First-principles data

NaMgF3 in Cmcm by r²SCAN => volume 10.9 Å³ per atom; vs lab value: NaMgF3 (Pnma): volume 11.28 Å³/atom (diffraction)